Task: estimate the r2SCAN+rVV10 result for F10HPPb2 (P-1, #2) (remark: has imaginary modes; without LO-TO splitting).
Answer: highest Γ-point phonon frequency 1473 1/cm

Task: estimate the MACE-MPA-0 (machine-learned potential) result for fct CoPt (remark: without LO-TO splitting).
Answer: highest Γ-point phonon frequency 190 1/cm

Task: estimate the r2SCAN+U result for NiO8V3 (C2, #5) (remark: without LO-TO splitting).
Answer: highest Γ-point phonon frequency 986 1/cm

Task: estimate the SevenNet-l3i5 (machine-learned potential) result for Cd7Pt (Fm-3m, #225) (remark: without LO-TO splitting).
Answer: highest Γ-point phonon frequency 159 1/cm

Q: What does WC give for tetragonal palladium(II) fluoride (remark: without LO-TO splitting)?
A: The highest Γ-point phonon frequency is 392 1/cm.

Q: What does r2SCAN give for Cs2S2O3·H2O (C2/m, #12) (remark: without LO-TO splitting)?
A: The highest Γ-point phonon frequency is 3507 1/cm.

Task: estimate the r2SCAN result for Ba2CaMg2O16Si4Sr3 (P3m1, #156) (remark: has imaginary modes; without LO-TO splitting).
Answer: highest Γ-point phonon frequency 1082 1/cm

Task: estimate the r2SCAN result for BiLa3Se6 (Cmc21, #36) (remark: without LO-TO splitting).
Answer: highest Γ-point phonon frequency 190 1/cm

Q: What does SevenNet-l3i5 (machine-learned potential) give for VZnCd2Al3 (C2/m) (remark: without LO-TO splitting)?
A: The highest Γ-point phonon frequency is 357 1/cm.

Q: What does r2SCAN give for AuIn2SbTe2 (I-4m2, #119) (on the lattice of AgIn2SbTe2) (remark: without LO-TO splitting)?
A: The highest Γ-point phonon frequency is 171 1/cm.

Q: What does PET-MAD-S 1.6 (machine-learned potential) give for C2HfZr (P4/mmm, #123) (remark: without LO-TO splitting)?
A: The highest Γ-point phonon frequency is 528 1/cm.

Q: What does HSE06 give for RuTi3Al4 (P4/mmm) (remark: without LO-TO splitting)?
A: The highest Γ-point phonon frequency is 376 1/cm.

Q: What does r2SCAN give for BHNa2O3 (Pnma, #62) (remark: without LO-TO splitting)?
A: The highest Γ-point phonon frequency is 2691 1/cm.

Q: What does MACE-MPA-0 (machine-learned potential) give for InNi2PdSb (P3m1, #156) (at 7.5 GPa) (remark: without LO-TO splitting)?
A: The highest Γ-point phonon frequency is 271 1/cm.

Q: What does PET-OMat-S (machine-learned potential) give for RuSiY (P4/nmm, #129) (remark: without LO-TO splitting)?
A: The highest Γ-point phonon frequency is 343 1/cm.

Task: estimate the PBEsol result for Ag5Sn (R32, #155) (remark: without LO-TO splitting).
Answer: highest Γ-point phonon frequency 166 1/cm

Task: estimate the PBEsol result for FrO2Sc (I-42d, #122) (remark: without LO-TO splitting).
Answer: highest Γ-point phonon frequency 751 1/cm

Q: What does PBEsol give for LaNi2B2C (lanthanum nickel borocarbide) (I4/mmm, #139) (remark: without LO-TO splitting)?
A: The highest Γ-point phonon frequency is 1270 1/cm.

Q: What does SevenNet-l3i5 (machine-learned potential) give for Al2CuSc3 (P4/mmm, #123) (remark: without LO-TO splitting)?
A: The highest Γ-point phonon frequency is 275 1/cm.

Q: What does r2SCAN give for MgNb2O6 (magnesium niobate) (P42/mnm, #136) (remark: has imaginary modes; without LO-TO splitting)?
A: The highest Γ-point phonon frequency is 864 1/cm.
As measured, MgNb2O6 (Pbcn) has a highest zone-centre phonon of 906.8 cm⁻¹ (powder, doped, Raman).

Q: What does HSE06 give for NiRu2Y3 (P4/mmm, #123) (+2% biaxial strain in the (110) plane) (remark: without LO-TO splitting)?
A: The highest Γ-point phonon frequency is 207 1/cm.

Q: What does rVV10 give for AgTe2Y (R3m, #160) (remark: without LO-TO splitting)?
A: The highest Γ-point phonon frequency is 205 1/cm.

Task: estimate the r2SCAN result for Ga2Mg3S6 (R3, #146) (remark: without LO-TO splitting).
Answer: highest Γ-point phonon frequency 409 1/cm

Task: estimate the MACE-MPA-0 (machine-learned potential) result for MoRu4Ti5 (P4/mmm, #123) (remark: without LO-TO splitting).
Answer: highest Γ-point phonon frequency 338 1/cm